When KEuPSe4 in P21/m is calculated with r2SCAN0, the volume per atom is 30.1 Å³/atom. When it is measured, the volume is 29.30 Å³/atom (173 K, diffraction).
When a neutral Ir vacancy (site 3 of 3) in Sr2Ir4InSb3 in P-4m2 (40-atom cell) is calculated with HSE12s, the N(E) within ~0.4 eV of EF is 0.420 states/eV per atom.
When Gd3CuSnS7 in P63 is calculated with DFT (r2SCAN), the energy above the hull (EAH) is 0.0 meV atom⁻¹, the cohesive energy Ec is 4.98 eV per atom, the density ρ is 5.57 g/cm3 and the formation energy with SOC is -1.649 eV per atom. As measured, it has a density of 5.69 g/cm³ (hexagonal, calculated from X-ray cell).
We ran DFT (r2SCAN) on CaMg2AsN in P4/mmm and found that its Pugh's ratio B/G is 1.19, its longitudinal sound velocity vL is 7.12 km s⁻¹, its shear wave velocity is 4.49 km s⁻¹, its average acoustic velocity is 4.94 km s⁻¹, its Debye temp. is 571 K and its lower limit of lattice thermal conductivity is 1.4 W/m·K.
When amorphous Co69B24Zr7 is calculated with DFT (r2SCAN) (remark: a learned potential made the glass), the density ρ is 8.06 g/cm3.
We ran DFT (r2SCAN) on La3IrPd2Sn3 in P-62m and found that its mean Bader charge on lanthanum atoms is 1.46 e, its mean Bader charge on iridium atoms is -1.45 e, its mean Bader charge on palladium atoms is -1.21 e and its mean Bader charge on tin atoms is -0.17 e.
We ran revTPSS on L12 ScPt3 in Pm-3m and found that its cell length a is 3.955 Å. In experiments on it, a = 3.958 Å (ordered Cu3Au type).
When NaTlNpF6 in P-31c is calculated with r2SCAN+U, the magnitude of the Np spin magnetic moment with spin-orbit coupling is 2.45 μB and the total spin magnetization with SOC is 2.87 μB per formula unit.
We ran DFT (r2SCAN) on PdCrO4 in I41md and found that its Curie temperature (Tc) is 239 K, its magnetic transition temperature (MFA) is 408 K, its ΘCW is 408 K and its width of the magnon spectrum is 212 meV.
We ran DFT (r2SCAN) on Fe6CN2 in C2/m and found that its elastic constant C46 is 1.6 GPa.
When KCuCrF6 in Pnma is calculated with r2SCAN+U, the Bader volume averaged over K sites is 20.6 Å³, the Bader volume averaged over Cu sites is 8.9 Å³, the Bader volume averaged over Cr sites is 7.4 Å³ and the Bader volume averaged over F sites is 13.9 Å³.
When La5Co2Ag in I4/mcm is calculated with DFT (r2SCAN), the max. atomic-sphere spin moment ms is 1.07 μB and the relative energy of the lowest-lying non-altermagnetic spin structure (lowest altermagnet taken as zero) is -42 meV per magnetic atom.
When CuCdGe2As4 in I-4 (-2.4% biaxial strain in the (001) plane) is calculated with WC (remark: doubtful: the average over energy may be far from the value at the Fermi level itself, and can even change the other way), the N(E) within ~0.2 eV of EF is 0.416 states/eV per atom.
When electrons in Ag3(SeO4)F in P-43m is calculated with r2SCAN with spin–orbit coupling (remark: The undoped crystal's own electrons and holes change the coefficient by 10 μV/K or more up to 10¹⁸ per cm³ at 600 K and up to 10¹⁹ at 900 K, and the second set's often at heavier doping and lower temperature too. Those values hang on the gap, and on giving electrons and holes the same relaxation time. r2SCAN usually makes a gap too narrow. HSE06 gives these bands a gap of 1.97 eV), the Seebeck coefficient at 900 K and a carrier concentration of 1e+18 cm⁻³ is -301 uV/K, the Seebeck coefficient at 900 K and a carrier concentration of 1e+19 cm⁻³ is -285 uV/K and the Seebeck coefficient at 900 K and a carrier concentration of 1e+20 cm⁻³ is -130 uV/K.
We ran DFT (PBEsol) on ScPt2Ga4 in R-3m and found that its electrical resistivity at 300 K is 16.9 micro-ohm cm.
We ran DFT (r2SCAN) on Ba2Pd4GaAs3 in P-4m2 and found that its width of the photon-energy range with hyperbolic dispersion is 0.00 eV and its mean imaginary part of the interband dielectric function from 800 to 2500 nm is 31.
We ran r2SCAN+rVV10 on Lu2Te5O13 in P-1 and found that its compression modulus is 51 GPa.
When CaAc4Se7 in Cm is calculated with r2SCAN+rVV10, the heat of formation is -2.32 eV per atom.
When Hf5GaSn3 in P63/mcm is calculated with DFT (r2SCAN), the imaginary part of the dielectric constant due to interband transitions at 3 eV is 15 and the imaginary part of the dielectric constant due to interband transitions at 5 eV is 11.
When ZrSi2C3 in Imm2 is calculated with hybrid DFT (HSE06) (remark: doubtful: two programs disagree under PBEsol), the lattice parameter b is 9.912 Å.
When Ca2LaIn9 in P4/mmm is calculated with DFT (r2SCAN), the imaginary part of the dielectric constant due to interband transitions at 0.5 eV is 90, the imaginary part of the dielectric constant due to interband transitions at 0.75 eV is 62, the imaginary part of the dielectric constant due to interband transitions at 1 eV is 57, the imaginary part of the dielectric constant due to interband transitions at 1.25 eV is 53, the imaginary part of the dielectric constant due to interband transitions at 1.5 eV is 37 and the imaginary part of the dielectric constant due to interband transitions at 2 eV is 16.
We ran r2SCAN+rVV10 shifted to the HSE06 gap on PbAs2Se4 in R-3m and found that its refractive index in the long-wavelength limit is 4.94, its high-frequency dielectric constant ε∞ is 24.4, its 589 nm refractive index is 6.88, its optical birefringence (λ → ∞) is 0.160, its optical anisotropy Δn (589 nm) is 0.848 and its direct absorption onset at α = 1 μm⁻¹ is 1.19 eV.
We ran GFN1-xTB (tight binding) on TaWMo2Se8 in P-6m2 (+3% biaxial strain in the (0001) plane) (remark: doubtful: it relaxed to a cell whose proportions differ from the given one's by over 8%) and found that its volume per atom is 20.4 Å³/atom.
We ran DFT (r2SCAN) on RuGa2Al in P42nm and found that its density ρ is 6.36 g/cm3 and its cohesive energy Ec is 4.34 eV per atom.